HSE12s predicts that awaruite (Ni3Fe) has a lowest optical phonon at the zone centre (negative if imaginary) of 211.1 cm⁻¹. DFT-r2SCAN gives Zr2RuPdSb2 (I-42d) a mean electron effective mass of 0.87 m_e. DFT-r2SCAN gives Pd8CuTe2 (Immm) a plasma frequency of 3.67 eV, a rms Fermi velocity of 4.81 ×10⁵ m/s, a resistivity times mean free path of 18.6 ×10⁻¹⁶ Ω m², a lowest plasma frequency of 3.16 eV, a highest plasma frequency of 4.35 eV and a resistivity times mean free path along best axis of 13.5 ×10⁻¹⁶ Ω m². DFT-r2SCAN gives Ba4LaNb3O12 (Fmm2) an electrons per atom (filled shells, Ba 5p) of 5.9, a band centre from the Fermi level (filled shells, Ba 5p) of -14.31 eV, an electrons per atom (filled shells, La 5d) of 1.3, a band centre from the Fermi level (filled shells, La 5d) of -5.82 eV, an electrons per atom (filled shells, La 4f) of 0.3 and a band centre from the Fermi level (filled shells, La 4f) of -4.84 eV. r²SCAN with spin–orbit coupling gives Ba3Hf2Se7 (I4/mmm) (remark: The undoped crystal's own electrons and holes change the coefficient by 10 μV/K or more up to 10¹⁸ per cm³ at 600 K and up to 10¹⁹ at 900 K, and the second set's often at heavier doping and lower temperature too. Those values, of which some even have their sign reversed, hang on the gap, and on giving electrons and holes the same relaxation time. r2SCAN usually makes a gap too narrow. HSE06 gives these bands a gap of 0.94 eV) a undoped Seebeck coefficient (300 K) of -634 μV/K, a undoped Seebeck coefficient (600 K) of -425 μV/K and a undoped Seebeck coefficient (900 K) of -309 μV/K. In the lab, NaCuO2 (C2/m) shows a volume of 11.44 Å³/atom (diffraction). r²SCAN+U gives sodium cuprate(III) (NaCuO2) (Pnma) a volume of 11.2 Å³/atom. r²SCAN+U gives Ba2MnSi2O7 (C2/c) an electrons per atom (filled shells, O 2p) of 5.3 and a band centre from the valence band top (filled shells, O 2p) of -3.24 eV. r²SCAN+rVV10 predicts that a bilayer with WSe2 on top of In2Se3-oct (remark: unreliable, as it has next to no gap) has a binding energy of 15.53 meV/Å², a spacing of 3.483 Å and an interface dipole of -0.256 eV. derived from G0W0 from r²SCAN gives AuGaI4 (I-4) a computed least direct gap by G0W0, before the exciton of 3.19 eV. DFT-r2SCAN gives ScNi2Cu4 (I4/mmm) an interband ε2 (3 eV) of 14 and an interband ε2 (5 eV) of 6.0. DFT-r2SCAN predicts that Ni2GaS3 (Cc) has a log moment slope with log volume of 1.24. DFT-r2SCAN predicts that Mg3HfPd4 (I4/mmm) (remark: metallic, and in good metals electrons carry most of the heat) has a bulk over shear modulus of 3.34, a longitudinal sound speed of 4.33 km/s, a transverse sound speed of 2.00 km/s, a mean sound speed of 2.26 km/s, a Debye temperature of 264 K and a minimum lattice thermal conductivity of 0.72 W/(m K).